crystal  space group  system  theory  remark  result  measured
orthorhombic CaMgRh  Imma  -  r2SCAN  -  electron occupation of the 4d subshell per rhodium atom 9.0; mean energy of the filled rhodium 4d states measured from the Fermi level -1.82 eV  -
Nb2Ni  I4/mcm  -  r2SCAN  -  electron–phonon mass-enhancement parameter λ 0.76; relative contribution of the three lowest phonon branches to λ 30 %; superconducting transition temperature 6.2 K; superconducting Tc from anisotropic theory 6.7 K; McMillan Tc 6.5 K; Tc (Allen-Dynes) 6.8 K  -
orthorhombic Sc₅Fe₂Te₂  Cmcm  -  r2SCAN  -  mean atomic volume 21 Å³ per atom  -
cubic Ti₃SnO  Pm3̄m  -  r2SCAN  -  calculated Eg^SOC 0.00 eV  -
hexagonal HfAuZn₄  P6/mmm  uniaxial [0001] strain of -2.4%, laterally clamped  TPSS  -  N(E) within ~0.2 eV of EF 0.348 states/eV per atom  -
monoclinic NbVC  P2₁/m  -  PBEsol+DMFT  -  largest screened d-shell local moment in the paramagnetic phase 0.134 Bohr magnetons; largest unscreened (instantaneous) d-shell local moment 1.784 Bohr magnetons; quasiparticle mass enhancement 1.163  -
hexagonal Sr (0001)/cubic HfW₂ (100) interface  -  -  r2SCAN+rVV10  -  W_sep 2.29 J/m^2; d_min (film–substrate) 3.24 angstrom; Φ(Sr) − Φ(HfW₂) -1.35 eV  -
hexagonal lanthanum oxysulphide  P3̄m1  under biaxial strain of +4.5% in the (0001) plane, other dimensions fixed  r2SCAN  -  mean nearest-neighbor separation 2.516 angstrom; d_min(O–first shell) 2.358 angstrom; longest center-to-vertex distance in the O coordination polyhedron 2.528 angstrom  -
rhombohedral CsK₂Pt₃P₂  R3̄m  -  r2SCAN+rVV10  -  5d-projected local density of states at the Fermi level per eV per platinum atom 0.67; 3p-projected local density of states at the Fermi level per eV per phosphorus atom 1.09  -
cubic ZnSc₂S₄  Fd3̄m  missing zinc atom, at the allowed chemical potentials that minimize its formation energy  r2SCAN with HSE06 band edges  -  defect formation energy with EF halfway between the VBM and CBM 1.49 eV  -
tetragonal TlInSe2  I4/mcm  carriers: both  HSE06 with spin-orbit coupling where it matters  -  electron effective mass m* 0.43 m_e  -
tetragonal Ta₈N  P4₂/mnm  -  r2SCAN  -  DOS at EF with SOC 0.73 per eV per atom; cohesive energy per atom with spin-orbit coupling (SOC) 7.56 eV atom⁻¹  -
orthorhombic Rb₂LiAs  Cmcm  -  r2SCAN+rVV10 shifted to the HSE06 gap  -  calculated absorption onset relative to the band gap 0.30 eV; direct optical absorption onset E_onset at 10 μm⁻¹ 2.40 eV; linear absorption coefficient (direct transitions, 589 nm) 6.2 per μm; ideal solar cell efficiency η (thickness L = 0.5 μm, direct absorption) 23.5 %  -
orthorhombic Cd₂(OH)₃Cl  Pnma  -  r2SCAN  -  zz component of the Cl electric-field-gradient tensor in its principal axis system 2.02 ×10²¹ V/m²; asymmetry parameter of the electric field gradient at Cl 0.41; magnitude of the Cl quadrupole coupling constant 4.00 MHz; highest nuclear quadrupole resonance frequency of chlorine 2.05 MHz  -
Ag2ZnF4  Pbam  -  r2SCAN  -  electron occupation of the 4d subshell per silver atom 9.9; occupied Ag 4d band center relative to the valence band maximum -1.02 eV; electron occupation of the 3d subshell per zinc atom 10; occupied Zn 3d band center relative to the valence band maximum -4.08 eV; electron occupation of the 2p subshell per fluorine atom 5.7; occupied F 2p band center relative to the valence band maximum -3.87 eV  -
P6/mmm SrAg5(10-10) on Pm-3m CsPbBr3(100)  -  -  r2SCAN+rVV10 with HSE06 band edges  this method failed a lab check: a barrier's change between two metals on one substrate  hole Schottky barrier 0.900 eV  -
Hf5Ge4  P63/mcm  -  r2SCAN  -  electron occupation of the 5d subshell per hafnium atom 3.1; mean energy of the filled hafnium 5d states measured from the Fermi level -2.28 eV; electron occupation of the 4s subshell per germanium atom 1.3; mean energy of the filled germanium 4s states measured from the Fermi level -9.06 eV; electron occupation of the 4p subshell per germanium atom 3.0; mean energy of the filled germanium 4p states measured from the Fermi level -3.12 eV  -
C11H9ClCuN9  P21/m  -  r2SCAN+rVV10  -  calculated bandgap energy 0.2 eV  -
orthorhombic Y₂Ag  Cmcm  -  r2SCAN  -  volume-specific absorption cross-section σ_abs/V of a small sphere in H₂O (400–700 nm) 25 μm²/μm³; volume-specific absorption cross-section σ_abs/V of a small sphere in H₂O (700–1350 nm) 7.5 μm²/μm³  -
Na4Mn3CrSe8  R-3m  -  r2SCAN  -  net magnetic moment μ 0.9 μ_B/atom  -
amorphous Cu-Y-Si-Al (21 at.% Y, 15 at.% Si and 8 at.% Al, balance Cu)  -  -  r2SCAN  a learned potential made the glass  isochoric specific heat capacity from harmonic phonons at 100 K 0.258 J/(g K); isochoric specific heat capacity from harmonic phonons at 150 K 0.324 J/(g K); isochoric specific heat capacity from harmonic phonons at 200 K 0.356 J/(g K); isochoric specific heat capacity from harmonic phonons at 250 K 0.374 J/(g K); isochoric specific heat capacity from harmonic phonons at 300 K 0.385 J/(g K); isochoric specific heat capacity from harmonic phonons at 400 K 0.396 J/(g K)  -
KNaHOCl  Pm  -  r2SCAN  -  electron effective mass m* 0.46 m_e  -
monoclinic C₁₄H₁₂CuN₄O₄  C2/c  -  r2SCAN+rVV10  -  hydrostatic pressure coefficient of the energy gap 16.1 meV/GPa; calculated bandgap volume deformation potential αV -0.29 eV; calculated hydrostatic deformation potential of the lowest direct gap (dE/d ln V) 0.44 eV; bulk modulus of elasticity 18.0 GPa  -
farringtonite tribasic magnesium phosphate  -  -  r2SCANh  -  unit-cell edge length a 5.074 angstrom; unit-cell edge length b 8.187 angstrom; lattice constant c 8.825 angstrom; β 120.90 °  a = 5.075, b = 8.236, c = 8.831 Å (powder XRD, on the paper's own axes)